Computed values

[r2SCAN] hexagonal Fe2Ta (space group No. 194): shear modulus = 103 GPa, Young's modulus = 263 GPa, Poisson ratio = 0.27, density = 12 g/cm³, hydrostatic bulk modulus = 194 GPa, universal anisotropy index = 0.17 [expt.: Young's modulus 282 GPa (nanoindentation)]
[r2SCAN] tetragonal Sn8NiCa2 (space group No. 123): shear modulus = 20.0 GPa, Young's modulus = 53.5 GPa, Poisson ratio = 0.34, density = 6.61 g/cm³, hydrostatic bulk modulus = 55.8 GPa, universal anisotropy index = 0.37
[r2SCAN] Y6ZnGe2S14 (space group P3): shear modulus = 29.3 GPa, Young's modulus = 76.2 GPa, Poisson ratio = 0.30, density = 4.07 g/cm³, hydrostatic bulk modulus = 61.2 GPa, universal anisotropy index = 1.8
[r2SCAN+U] triclinic CuTi3V2P6O24 (space group No. 1): shear modulus = 53.6 GPa, Young's modulus = 142 GPa, Poisson ratio = 0.32, density = 3.34 g/cm³, hydrostatic bulk modulus = 133 GPa, universal anisotropy index = 0.62
[r2SCAN] cubic InRhNiMn (space group No. 216): shear modulus = 64.9 GPa, Young's modulus = 171 GPa, Poisson ratio = 0.32, density = 9.41 g/cm³, hydrostatic bulk modulus = 159 GPa, universal anisotropy index = 1.2
[r2SCAN] orthorhombic Ir4La3Ge4 (space group No. 71): shear modulus = 52.4 GPa, Young's modulus = 139 GPa, Poisson ratio = 0.33, density = 10.8 g/cm³, hydrostatic bulk modulus = 132 GPa, universal anisotropy index = 0.20
[r2SCAN] tetragonal AuAg4Pd4 (space group No. 139): shear modulus = 42 GPa, Young's modulus = 114 GPa
[r2SCAN] monoclinic MnCa5S6 (space group No. 12): shear modulus = 42.0 GPa, Young's modulus = 104 GPa, Poisson ratio = 0.23, density = 2.80 g/cm³, hydrostatic bulk modulus = 64.3 GPa, universal anisotropy index = 0.13